In the lab, ThC2 (C2/c) shows a volume of 14.69 Å³/atom (diffraction). With r2SCAN, we obtain for alpha-ThC2 in C2/c a volume of 16 Å³/atom.
Calculations on Nb3Ga on 4H-SiC(000-1) with r2SCAN yield an interface energy of 1.38 J/m².
With r2SCAN+rVV10, we obtain for H2O (dihydrogen monoxide) in Cmc21 a hole mass (along c) of 11 m_e, a hole mass (along b) of 15 m_e and a hole mass (along a) of 18 m_e.
Calculations on Sc2IrSi3 in Cm with r2SCAN yield a mean Bader basin volume (Sc) of 10.8 Å³, a mean Bader basin volume (Ir) of 25.1 Å³ and a mean Bader basin volume (Si) of 16.9 Å³.